We ran PBE on a two-dimensional structure of PdTa2S3Te3 and found that its heat of formation is -0.58 eV per atom.
When Tl5In(PO4)2 (P1) is calculated with r²SCAN+rVV10, the heat of formation is -1.70 eV per atom.
We ran SCAN on rock-salt NbC (Fm-3m) and found that its DOS within ~0.2 eV of E_F is 0.359 states/eV per atom and its mean Fermi speed is 8.309 10⁵ m/s.
We ran PET-MAD-S 1.6 (machine-learned potential) on K2TaSbO6 (P4/mmm) (remark: without LO-TO splitting) and found that its maximum zone-center phonon frequency (no LO-TO splitting) is 812 1/cm.
We ran r²SCAN on ScB2C2 (Pbcn) and found that its magnetization M is 0.00 μ_B/atom.
We ran PBEsol on Lu (P63/mmc) (uniaxially strained by +2% along [0001]) and found that its atomic volume is 27.8 Å³/atom. Experiment gives unstrained Lu (P63/mmc) a volume of 29.50 Å³/atom (diffraction).
When PdCuBe2 (Fm-3m) is calculated with linear response in PBEsol, the electron-phonon coupling constant is 0.47.
When CoH2 (Fm-3m) is calculated with r²SCAN, the atomic volume is 5.6 Å³/atom.
When W2MoTc (Fm-3m) is calculated with PBEsol with the coupling to phonons, the linear specific heat coefficient is 13.16 mJ/(mol K²).
When CsCl-type LiHg (Pm-3m) is calculated with PBEsol, the heat of formation is -0.43 eV per atom. As measured, it has a formation enthalpy of -20.8 kcal/mol.
We ran r²SCAN+rVV10 on Nb2PN (P63/mmc) and found that its atomic volume is 13.4 Å³/atom.
We ran PBEsol+DMFT at 600 K, paramagnetic on Li2MnCrO4 (P-1) (double counting: following, kelvin: 600) and found that its DMFT band gap in the paramagnetic phase is 1.9 eV, its largest dynamically screened local magnetic moment along a single axis in the paramagnetic phase (DMFT) is 3.9 μ_B and its max. local √⟨m_z²⟩ (DMFT) is 3.95 μ_B.
When CdSnS2 (R3m) (constrained to the CdZnS2 lattice) is calculated with PBEsol, the average nearest-neighbor distance ⟨d_NN⟩ is 2.551 Å and the average Sn-site bond length (4 nearest neighbors) is 2.748 Å.
When Sc2H (P-6m2) is calculated with PBE, the largest atom-resolved magnetic moment is 0.29 μ_B, the μ_0M is 0.00 T, the abs(P(E_F)) is 0.0 % and the lowest energy among non-FM spin configurations, referenced to FM is -5 meV per magnetic atom.
When LuCoO3 perovskite is calculated with r²SCAN+U, the atomic volume is 9.9 Å³/atom. In experiments on LuCoO3 (Pnma), the volume is 10.01 Å³/atom (diffraction).
We ran r²SCAN on Cs2Nb3TcO12 (R3m) (without spin polarization) and found that its atomic volume is 16.0 Å³/atom.
When WIrGe2 (Fm-3m) is calculated with PBE, the wavenumber of the lowest-lying optical phonon at the Brillouin zone centre (negative if imaginary) is 108.1 1/cm.
When SrCa2Zn3Pb3 (P3m1) is calculated with r²SCAN, the magnetization M is 0.00 μ_B/atom.
We ran r²SCAN+rVV10 on MgAs4 (P21/c) and found that its atomic volume is 23.1 Å³/atom. In experiments on MgAs4 (P41212), the volume is 22.91 Å³/atom (diffraction).
When GeI2 (R-3m) is calculated with r²SCAN+rVV10, the ρ_calc is 5.06 g/cc, the energy relative to competing phases is -40 meV atom⁻¹ and the E_coh is 2.63 eV per atom. Measurements on GeI2 (P-3m1) find a cohesive energy of 2.31 eV per atom (heats of formation).
We ran PET-OMAD-S (machine-learned potential) on half-Heusler TaRuSb and found that its bulk elastic modulus is 192 GPa.
When Li2TcSi3 (P63/mmc) is calculated with r²SCAN, the atomic volume is 14.7 Å³/atom.
When LaCI (C2/m) is calculated with vdW-DF-cx, the heat of formation is -0.95 eV per atom.
We ran r²SCAN+rVV10 on BaPbTe2 (R-3m) and found that its magnetization M is 0.00 μ_B/atom.
When GeSiC2 (R3m) ((0001) in-plane biaxial strain of +2%) is calculated with PBEsol (remark: without LO-TO splitting), the maximum zone-center phonon frequency (no LO-TO splitting) is 912 1/cm.
We ran PBEsol on AlB2-type VB2 (P6/mmm) (+1.5% uniaxial strain along [11-20]) and found that its wavenumber of the lowest-lying optical phonon at the Brillouin zone centre (negative if imaginary) is 469.2 1/cm, its λ_e-ph is 0.315 and its average distance an electron travels between collisions at room temperature is 9.676 nm.
When Ba4AcSbTe4 (I4/mmm) is calculated with an independent-particle absorption spectrum (r²SCAN+rVV10, shifted to HSE06's gap), the Δn at 589 nm is 0.045, the index of refraction n for 589 nm light is 2.82 and the calculated absorption onset relative to the band gap is 0.01 eV.
We ran optB86b-vdW on HSi2O3Cl (P3) and found that its ρ_calc is 1.84 g/cc.
We ran r²SCAN on RbLuS2 (R-3m) and found that its electron band mass is 0.51 m_e.
We ran DD-r²SCANH with spin-orbit coupling on CsTaO3 (R3m) and found that its DD-r²SCANH direct–fundamental gap difference E_g,dir − E_g is 0.19 eV.
When Cs2CrSnBr6 (P4/mmm) is calculated with r²SCAN+rVV10, the largest atom-resolved magnetic moment is 3.61 μ_B, the μ_0M is 0.00 T, the abs(P(E_F)) is 0.0 % and the lowest energy among non-FM spin configurations, referenced to FM is -6 meV per magnetic atom.
We ran r²SCAN on Ti5GaSb2 (I4/mcm) and found that its heat of formation is -0.61 eV per atom.